When Ag2GeLi (No. 225) is calculated with r2SCAN-L, the computed band gap is 0.00 eV.
When AsISe (No. 14) (on the r2SCAN+rVV10 structure) is calculated with G0W0 from r2SCAN, the computed band gap is 2.27 eV.
When Al3AsBP3 (No. 25) (-1.5% biaxial strain in the (001) plane) is calculated with HSE06, the computed band gap is 1.25 eV.
We ran PBEsol on In3LaPt (No. 107) (+2% biaxial strain in the (001) plane, other dimensions held) and found that its computed band gap is 0.00 eV.
We ran HSE06+D3(BJ) on RuS4 (No. 15) and found that its computed band gap is 0.00 eV.
We ran LAK on SrNi2P2 (I4/mmm) and found that its computed band gap is 0.00 eV. In experiments on SrNi2P2 (phase not stated), the band gap is 0 eV (a metal, no gap).
We ran HSE06 on CrO6PaPd (No. 163) and found that its computed band gap is 2.28 eV.
We ran PBEsol on AuCs2I (No. 63) and found that its computed band gap is 0.41 eV.
When YFe4Ge2 (Pnnm) (no spin) is calculated with r²SCAN, the computed band gap is 0.00 eV.
When ordered ZnS0.2Se0.8 (No. 160) (+1.2% biaxial strain in the (11-20) plane) is calculated with GW (G0W0 from PBEsol), the computed band gap is 2.30 eV. Experiment gives ZnS0.2Se0.8 (P63mc) a band gap of 2.84 eV (nanostructure, UV-vis absorption edge).
We ran PBEsol on Co4Ge4Nb3 (No. 71) and found that its computed band gap is 0.00 eV.
When Au2GeSiSr2 (No. 99) (on the lattice of Sr2Rh2GeSi) is calculated with PBEsol, the computed band gap is 0.00 eV.
We ran HSE06 on CsO8S2V (No. 148) and found that its computed band gap is 3.28 eV.
We ran r²SCAN on beta-Mg3As2 (P-3m1) and found that its computed band gap is 1.42 eV. Experimentally, Mg3As2 (cubic, Ia-3) has a band gap of 2.6 eV.
We ran SCAN on HgInPTe (No. 160) and found that its computed band gap is 0.00 eV.
We ran HSE06 on HfCu4Pt (F-43m) and found that its computed band gap is 0.00 eV.
We ran HSE06 on scandium niobate (No. 15) and found that its computed band gap is 4.86 eV. Experiment gives ScNbO4 (monoclinic wolframite-type, P2/c) a band gap of 4.8 eV (powder, UV-vis diffuse reflectance).
We ran r²SCAN on MgRhZr (No. 129) and found that its computed band gap is 0.00 eV.
We ran GW (G0W0 from r2SCAN) on ordered Cd0.75Zn0.25Te (No. 121) and found that its computed band gap is 2.01 eV.
When AlMgRu (No. 38) is calculated with HISS, the computed band gap is 0.00 eV.
We ran HSE06 on KPSe5Ti (No. 12) and found that its computed band gap is 1.64 eV.
When Al9Fe2La (No. 191) is calculated with r²SCAN, the computed band gap is 0.00 eV.
We ran HSE06 on ORaSZn (No. 63) and found that its computed band gap is 3.30 eV.
We ran HISS on ordered SnS1.2Se0.8 (No. 12) (remark: doubtful: the k-points may have missed a band edge, or a crossing of bands) and found that its computed band gap is 2.01 eV. In experiments on SnS1.2Se0.8 (alloy, P-3m1), the band gap is 1.71 eV (300 K, piezoreflectance).